With r²SCAN, we obtain for Fe3AlGe (#166) a cell volume per atom of 13.7 Å^3/atom. Calculations on HfZrO4 (#14) with r²SCAN yield a cell volume per atom of 11.2 Å^3/atom. With PBEsol, we obtain for Ta3Nb3Pt2 (#148) (m/n superlattice, m = 2, n = 2) a cell volume per atom of 16.9 Å^3/atom. With PBEsol, we obtain for Sc3Ga2Al3P8 (#35) a cell volume per atom of 22.2 Å^3/atom. Calculations on Pt4Zn3Al (#123) with r²SCAN yield a cell volume per atom of 14.2 Å^3/atom. Calculations on YZr3F15 (#2) with r²SCAN yield a cell volume per atom of 13.2 Å^3/atom. Calculations on Hf2ON2 (#1) with r²SCAN yield a cell volume per atom of 12.7 Å^3/atom. Calculations on Rb3LiCu2Cl8 (C2/m) with r2SCAN+rVV10 yield a cell volume per atom of 26.6 Å^3/atom. Calculations on Ba2Sr9Ca (#123) with r²SCAN yield a cell volume per atom of 57.9 Å^3/atom. With r²SCAN, we obtain for MgRuTaO6 (P42nm) a cell volume per atom of 11.1 Å^3/atom. Calculations on Cu2TiO5 (C2/m) with r²SCAN yield a cell volume per atom of 10.8 Å^3/atom. With r²SCAN, we obtain for Pd9Cu2Te (#123) a cell volume per atom of 15.0 Å^3/atom. With r2SCAN+rVV10, we obtain for C5H6ClN3 (#14) a cell volume per atom of 9.6 Å^3/atom. When it is measured, the volume is 10.99 Å³/atom (296 K, diffraction). With PBEsol, we obtain for BaPb2 (#164) a cell volume per atom of 36.4 Å^3/atom. Calculations on CaMg3Zn2Bi4 (C2/m) with r2SCAN+rVV10 yield a cell volume per atom of 27.2 Å^3/atom. With r²SCAN, we obtain for PdTl (#194) a cell volume per atom of 21.6 Å^3/atom. Calculations on BN (#166) with rev-vdW-DF2 yield a cell volume per atom of 8.9 Å^3/atom. When BN (F-43m) is measured, the volume is 5.91 Å³/atom (diffraction). Calculations on Ti2PSb (#194) (uniaxial [11-20] strain of +2%) with LDA+SOC yield a cell volume per atom of 17.2 Å^3/atom. Calculations on LiAgGa2Te4 (#82) with r2SCAN+rVV10 yield a cell volume per atom of 29.7 Å^3/atom. With vdW-DF3-opt2, we obtain for rock-salt CeS a cell volume per atom of 22.6 Å^3/atom. Measurements on CeS (Fm-3m) find a volume of 24.11 Å³/atom (diffraction). With r2SCAN+rVV10, we obtain for Ba2GaSbS5 (#36) a cell volume per atom of 26.1 Å^3/atom. Calculations on Ba2CaSeO6 (Fm-3m) with HSEsol yield a cell volume per atom of 13.3 Å^3/atom. Calculations on PdSbAs (#198) with r²SCAN yield a cell volume per atom of 20.6 Å^3/atom. With HSE06, we obtain for Zn9AlGa2 (P-1) a cell volume per atom of 15.9 Å^3/atom. With r²SCAN, we obtain for Sc3As2Se (#164) (uniaxial [11-20] strain of +1.5%) a cell volume per atom of 20.8 Å^3/atom. Calculations on WPd6Zn (#123) with MACE-MPA-0 (machine-learned potential) yield a cell volume per atom of 15.1 Å^3/atom. With r²SCAN, we obtain for CuTaF6 (R-3) a cell volume per atom of 14.0 Å^3/atom. With r²SCAN, we obtain for Y2Co2Cu (#15) a cell volume per atom of 18.0 Å^3/atom. Calculations on AuSn2 (Pbca) with r²SCAN yield a cell volume per atom of 24.6 Å^3/atom. When it is measured, the volume is 23.88 Å³/atom (diffraction). Calculations on CaSb2P (P4mm) with r2SCAN+rVV10 yield a cell volume per atom of 27.9 Å^3/atom. With r2SCAN+rVV10, we obtain for InBi (#176) a cell volume per atom of 31.5 Å^3/atom. Experiment gives InBi (P4/nmm) a volume of 29.88 Å³/atom (diffraction). Calculations on SrPd4Zn6 (#187) with r²SCAN yield a cell volume per atom of 17.0 Å^3/atom.